| Formula | Symmetry | System | Method | Remark | Result | lab value |
|---|---|---|---|---|---|---|
| Sc₂ZrGa₄ | I4/mmm | - | DFT (r2SCAN) | - | states at the Fermi level 0.63 per eV per atom | - |
| MgAs₂ | I4₁22 | - | PET-OMAD-S (machine-learned potential) | - | elastic constant C44 20.87 GPa; highest zone-centre vibration of the computed cell 296.1 cm⁻¹; Poisson's ratio (Hill average) 0.328 | - |
| ordered In₀.₁₈₇₅Ga₀.₈₁₂₅ | Pmm2 | - | DFT (r2SCAN) | - | nearest neighbours (Ga–Ga) 2.65 Å; nearest neighbours (In–Ga) 2.89 Å | - |
| ordered CdTe₀.₂₅Se₀.₇₅ | P-43m | H interstitial | r²SCAN+rVV10 with HSE06 band edges | - | transition level above valence band (+1/-1) 1.25 eV; transition level below conduction band (+1/-1) 0.15 eV | - |
| SrB2S4 | Cccm | at 600 K | DFT (r2SCAN) | - | lattice thermal conductivity within one 100 nm grain (a) 7.9 W/(m K); lattice thermal conductivity within one 100 nm grain (b) 1.6 W/(m K); lattice thermal conductivity within one 100 nm grain (c) 1.4 W/(m K) | - |
| Tb6IrBr10 | P-1 | - | hybrid DFT (HSE06) | 4f levels left out | theoretical least direct gap 0.54 eV; theoretical band gap with spin-orbit coupling 0.46 eV | - |
| Gd₄Zn₃Si₅ | Pmm2 | - | DFT (r2SCAN) | - | volume 19.6 Å³ per atom | - |
| Tb₂ZrS₅ | Pnma | - | DFT (r2SCAN) | - | elastic constant (C44) 53.6 GPa; elastic constant (C55) 51.0 GPa; elastic constant (C66) 50.2 GPa | - |
| Y₂CoSn₆ | Cmmm | - | DFT (r2SCAN) | - | states at the Fermi level per eV per atom of its element (Y 4d) 0.48; states at the Fermi level per eV per atom of its element (Co 3d) 0.71; states at the Fermi level per eV per atom of its element (Sn 5s) 0.036; states at the Fermi level per eV per atom of its element (Sn 5p) 0.25 | - |
| AgGeSeS₂ | C2/m | two-dimensional (2D) nanosheet, layer number N = 1 | DFT (LDA) | - | cleavage energy 0.27 J/m² | - |
| TiS₂ | R-3m | - | rVV10 | - | volume 20.2 Å³ per atom | TiS2 (C2/m): volume = 39.12 Å³/atom (diffraction) |
| Pb₄La₂O₇ | P-1 | - | r²SCAN+rVV10 | - | elastic constant (C24) 1.1 GPa; elastic constant (C25) -1.6 GPa; elastic constant (C26) -2.2 GPa; elastic constant (C34) -0.4 GPa; elastic constant (C35) -0.8 GPa; elastic constant (C36) -3.7 GPa | - |
| AgBSe₂ | I-42d | - | hybrid DFT (HSE06) | - | theoretical least direct gap 2.62 eV | - |
| (11-20)-oriented HgZn₂Se₂Te surface | P3m1 | film thickness 6.3 Å | hybrid DFT (HSE06) | - | surface electron affinity 3.84 eV | - |
| Zr(0001) on Li2O(110) (antifluorite structure) | - | - | r²SCAN+rVV10 with HSE06 band edges | - | electron barrier 2.43 eV | - |
| OsTe₂ | Pa-3 | - | AM05 | - | energy of formation -0.08 eV per atom | - |